Calculated properties

SnCuLaS₃ (P2₁/m, monoclinic)
functional: r²SCAN
band gap pressure coefficient: -31.2 meV/GPa
calculated change in band gap per unit volumetric strain: 1.49 eV
calculated direct band gap deformation potential ∂E_g,dir/∂ln V: 1.51 eV
inverse volume compressibility: 47.6 GPa

(H₃O)Br·H₂O (P2₁/c, monoclinic)
functional: r2SCAN+rVV10
band gap pressure coefficient: 132 meV/GPa
calculated change in band gap per unit volumetric strain: -2.15 eV
calculated direct band gap deformation potential ∂E_g,dir/∂ln V: -2.15 eV
inverse volume compressibility: 16.3 GPa

YGeF₇ (P2₁/c, monoclinic)
functional: r²SCAN
band gap pressure coefficient: 75.3 meV/GPa
calculated change in band gap per unit volumetric strain: -4.72 eV
calculated direct band gap deformation potential ∂E_g,dir/∂ln V: -4.72 eV
inverse volume compressibility: 62.7 GPa

Cs3NiF7 (P4/mbm)
functional: r2SCAN+U
band gap pressure coefficient: -35.2 meV/GPa
calculated change in band gap per unit volumetric strain: 0.94 eV
calculated direct band gap deformation potential ∂E_g,dir/∂ln V: 0.95 eV
inverse volume compressibility: 26.6 GPa

ZnTe (zinc telluride) (P6₃mc, hexagonal)
functional: r2SCAN+rVV10
band gap pressure coefficient: 97.1 meV/GPa
calculated change in band gap per unit volumetric strain: -5.08 eV
calculated direct band gap deformation potential ∂E_g,dir/∂ln V: -5.08 eV
inverse volume compressibility: 52.3 GPa
experimental value: ZnTe (zincblende, F-43m): pressure slope of the gap 83 meV/GPa (direct gap), bulk modulus 52.8 GPa (low-temperature limit)

Nd₂CuO₄ (neodymium cuprate) (Cmce, orthorhombic)
functional: r²SCAN
remark: 4f levels left out; 4f moments left out
band gap pressure coefficient: 5.6 meV/GPa
calculated change in band gap per unit volumetric strain: -0.80 eV
calculated direct band gap deformation potential ∂E_g,dir/∂ln V: -0.60 eV
log-log slope of magnetic moment versus volume: 0.39
inverse volume compressibility: 144 GPa

ZrHf₂GeO₈ (I4̄2m, tetragonal)
functional: r²SCAN
band gap pressure coefficient: 16.5 meV/GPa
calculated change in band gap per unit volumetric strain: -3.67 eV
calculated direct band gap deformation potential ∂E_g,dir/∂ln V: -3.18 eV
inverse volume compressibility: 222 GPa

C₁₄H₂₂Cd₂N₆O₁₂ (P1̄, triclinic)
functional: r2SCAN+rVV10
band gap pressure coefficient: -36.8 meV/GPa
calculated change in band gap per unit volumetric strain: 0.73 eV
calculated direct band gap deformation potential ∂E_g,dir/∂ln V: 0.84 eV
inverse volume compressibility: 19.8 GPa

LiCdMoF6 (P-31c)
functional: r2SCAN+U
band gap pressure coefficient: 38.1 meV/GPa
calculated change in band gap per unit volumetric strain: -2.72 eV
calculated direct band gap deformation potential ∂E_g,dir/∂ln V: -2.72 eV
log-log slope of magnetic moment versus volume: 0.02
inverse volume compressibility: 71.3 GPa

C₁₆H₈S₃ (Pmn2₁, orthorhombic)
functional: r2SCAN+rVV10
band gap pressure coefficient: -170 meV/GPa
calculated change in band gap per unit volumetric strain: 2.15 eV
calculated direct band gap deformation potential ∂E_g,dir/∂ln V: 0.12 eV
inverse volume compressibility: 12.6 GPa

C3H4LiN7O (P-1)
functional: r2SCAN+rVV10
band gap pressure coefficient: 10.0 meV/GPa
calculated change in band gap per unit volumetric strain: -0.24 eV
calculated direct band gap deformation potential ∂E_g,dir/∂ln V: 0.18 eV
inverse volume compressibility: 23.8 GPa

GeP₇ (P2₁/c, monoclinic)
functional: r²SCAN
band gap pressure coefficient: -61.3 meV/GPa
calculated change in band gap per unit volumetric strain: 1.68 eV
calculated direct band gap deformation potential ∂E_g,dir/∂ln V: 2.80 eV
inverse volume compressibility: 27.4 GPa

A-site-ordered perovskite Cr₄Cu₃BiO₁₂
functional: r2SCAN+U
band gap pressure coefficient: -5.0 meV/GPa
calculated change in band gap per unit volumetric strain: 1.13 eV
calculated direct band gap deformation potential ∂E_g,dir/∂ln V: 1.13 eV
log-log slope of magnetic moment versus volume: 0.44
inverse volume compressibility: 225 GPa

C₂₄H₂₀N₂O₁₂ (P1̄, triclinic)
functional: r2SCAN+rVV10
band gap pressure coefficient: -62.2 meV/GPa
calculated change in band gap per unit volumetric strain: 0.90 eV
calculated direct band gap deformation potential ∂E_g,dir/∂ln V: 0.37 eV
inverse volume compressibility: 14.5 GPa

IrF₃ (iridium trifluoride) (Fd3̄m, cubic)
functional: r²SCAN
band gap pressure coefficient: 135 meV/GPa
calculated change in band gap per unit volumetric strain: -5.25 eV
calculated direct band gap deformation potential ∂E_g,dir/∂ln V: -5.40 eV
inverse volume compressibility: 38.9 GPa

grumiplucite (HgBi₂S₄)
functional: r2SCAN+rVV10
band gap pressure coefficient: -124 meV/GPa
calculated change in band gap per unit volumetric strain: 4.48 eV
calculated direct band gap deformation potential ∂E_g,dir/∂ln V: 4.48 eV
inverse volume compressibility: 36.1 GPa

alluaudite-type NaMn₃H₂P₃O₁₂
functional: r2SCAN+U
band gap pressure coefficient: 12.5 meV/GPa
calculated change in band gap per unit volumetric strain: -1.21 eV
calculated direct band gap deformation potential ∂E_g,dir/∂ln V: -1.60 eV
log-log slope of magnetic moment versus volume: 0.03
inverse volume compressibility: 97.2 GPa

Ra2ZnMoO6 (Fm-3m)
functional: r²SCAN
band gap pressure coefficient: -5.5 meV/GPa
calculated change in band gap per unit volumetric strain: 0.74 eV
calculated direct band gap deformation potential ∂E_g,dir/∂ln V: -1.79 eV
inverse volume compressibility: 133 GPa

VTaCu₆Se₈ (P4̄m2, tetragonal)
functional: r²SCAN
band gap pressure coefficient: 10.4 meV/GPa
calculated change in band gap per unit volumetric strain: -0.40 eV
inverse volume compressibility: 38.8 GPa

C₄H₇N₅O (P1̄, triclinic)
functional: r2SCAN+rVV10
band gap pressure coefficient: -135 meV/GPa
calculated change in band gap per unit volumetric strain: 2.38 eV
calculated direct band gap deformation potential ∂E_g,dir/∂ln V: 0.93 eV
inverse volume compressibility: 17.7 GPa

Nb4Co5As5 (I-4)
functional: r²SCAN
band gap pressure coefficient: 2.5 meV/GPa
calculated change in band gap per unit volumetric strain: -0.43 eV
calculated direct band gap deformation potential ∂E_g,dir/∂ln V: -0.87 eV
inverse volume compressibility: 170 GPa

Ru₃ErBa₄O₁₂ (Cm, monoclinic)
functional: r²SCAN
remark: 4f levels left out; 4f moments left out
band gap pressure coefficient: -2.3 meV/GPa
calculated change in band gap per unit volumetric strain: 0.28 eV
calculated direct band gap deformation potential ∂E_g,dir/∂ln V: 0.28 eV
log-log slope of magnetic moment versus volume: 0.71
inverse volume compressibility: 121 GPa

Ca2Mn2O7 (P-1)
functional: r2SCAN+U
band gap pressure coefficient: -9.6 meV/GPa
calculated change in band gap per unit volumetric strain: 0.69 eV
calculated direct band gap deformation potential ∂E_g,dir/∂ln V: 1.01 eV
log-log slope of magnetic moment versus volume: 0.16
inverse volume compressibility: 72.0 GPa

Ca3PbH2 (Cmcm)
functional: r²SCAN
band gap pressure coefficient: -6.2 meV/GPa
calculated change in band gap per unit volumetric strain: 0.23 eV
calculated direct band gap deformation potential ∂E_g,dir/∂ln V: 0.23 eV
inverse volume compressibility: 36.1 GPa

C11H10N2O (Cc)
functional: r2SCAN+rVV10
band gap pressure coefficient: -89.3 meV/GPa
calculated change in band gap per unit volumetric strain: 1.15 eV
calculated direct band gap deformation potential ∂E_g,dir/∂ln V: 0.81 eV
inverse volume compressibility: 12.9 GPa

Ca₂SrN₂ (P3̄m1, trigonal)
functional: r²SCAN
band gap pressure coefficient: 80.4 meV/GPa
calculated change in band gap per unit volumetric strain: -5.46 eV
calculated direct band gap deformation potential ∂E_g,dir/∂ln V: -0.22 eV
inverse volume compressibility: 68.0 GPa

CaSr₂S₃ (Immm, orthorhombic)
functional: r2SCAN+rVV10
band gap pressure coefficient: -37.7 meV/GPa
calculated change in band gap per unit volumetric strain: 2.14 eV
calculated direct band gap deformation potential ∂E_g,dir/∂ln V: 1.65 eV
inverse volume compressibility: 56.8 GPa

MoSrAsO₆ (P312, trigonal)
functional: r2SCAN+U
band gap pressure coefficient: -1.5 meV/GPa
calculated change in band gap per unit volumetric strain: 0.14 eV
calculated direct band gap deformation potential ∂E_g,dir/∂ln V: -0.08 eV
log-log slope of magnetic moment versus volume: 0.15
inverse volume compressibility: 94.9 GPa

TaBiCa₂O₆ (Cmc2₁, orthorhombic)
functional: r²SCAN
band gap pressure coefficient: -15.4 meV/GPa
calculated change in band gap per unit volumetric strain: 0.86 eV
calculated direct band gap deformation potential ∂E_g,dir/∂ln V: 0.55 eV
inverse volume compressibility: 55.5 GPa

TlBiSe2 (R-3m)
functional: r2SCAN+rVV10
band gap pressure coefficient: -87.2 meV/GPa
calculated change in band gap per unit volumetric strain: 3.77 eV
calculated direct band gap deformation potential ∂E_g,dir/∂ln V: 3.77 eV
inverse volume compressibility: 43.2 GPa
experimental value: bulk modulus 35.1 GPa (powder, equation of state under pressure)

Rb2CuCl7 (I4/mmm)
functional: r2SCAN+rVV10
band gap pressure coefficient: -28.6 meV/GPa
calculated change in band gap per unit volumetric strain: 0.55 eV
calculated direct band gap deformation potential ∂E_g,dir/∂ln V: 0.59 eV
inverse volume compressibility: 19.3 GPa

ZnSr₂SbAs (Cmc2₁, orthorhombic)
functional: r2SCAN+rVV10
band gap pressure coefficient: -20.7 meV/GPa
calculated change in band gap per unit volumetric strain: 0.81 eV
calculated direct band gap deformation potential ∂E_g,dir/∂ln V: 0.61 eV
inverse volume compressibility: 39.0 GPa